At the r²SCAN level, tetragonal La2PdAgAs2O2 [No. 115] shows a bulk modulus B of 84 GPa.
According to optB88-vdW, orthorhombic FeOCl [No. 59] has a bulk modulus B of 42 GPa. As measured, it has a bulk modulus of 45 GPa (FeOCl type, 6 K, XRD equation of state).
At the r²SCAN level, Tm-124 (Ba2TmCu4O8) shows a bulk modulus B of 119 GPa.
According to r²SCAN, tetragonal AgPbSeF [No. 129] has a bulk modulus B of 63 GPa.
According to r²SCAN, orthorhombic intermetallic SrSc2Ga4 [No. 71] has a bulk modulus B of 64 GPa.
At the r²SCAN level, tetragonal intermetallic ZrPdAu [No. 107] shows a bulk modulus B of 166 GPa.
According to PET-MAD-S 1.6 (machine-learned potential), triclinic LaY2PS2 [No. 1] has a bulk modulus B of 78 GPa.
At the r²SCAN level, Mg5RhPd5Pb [I-4m2] shows a bulk modulus B of 110 GPa.